First-principles data

We ran r2SCAN+rVV10 on Rb₂CmCl₅ (space group No. 62) and found that its total magnetic moment is 0.00 μB per formula unit.
We ran SCAN on Al2AsSb (space group P4/nmm) (remark: doubtful) and found that its D(E) averaged from about 0.2 eV below to about 0.2 eV above EF is 0.364 states/eV per atom.
We ran DFT (r2SCAN) on Co₂FeSi (space group No. 63) and found that its max. atomic moment is 3.12 μB, its μ0M is 1.57 T, its absolute spin polarisation at the Fermi level is 26 % and its E(lowest non-FM order) − E(FM) is 134 meV per magnetic atom. Measurements on Co2FeSi (L21, Fm-3m) find a saturation magnetisation of 1.508 T. Measurements on Co2FeSi (L2_1 full Heusler, Fm-3m) find an ordered moment of 2.6 μB (for Fe, 300 K, XMCD at L2).
When IrPSr (space group No. 198) is calculated with PBEsol+SOC, the dimensionless electron–phonon coupling (EPC) strength λ is 0.26, the Σλ_ν/λ for the three lowest phonon branches (ν = 1–3) is 16 %, the superconducting critical temperature Tc is 0.00 K, the superconducting critical temperature Tc (anisotropic calculation) is 0.00 K, the electronic heat capacity coefficient renormalised by electron-phonon coupling is 2.0 mJ/(K² mol of formula units) and the N_↑(EF) + N_↓(EF) is 0.23 per eV per atom.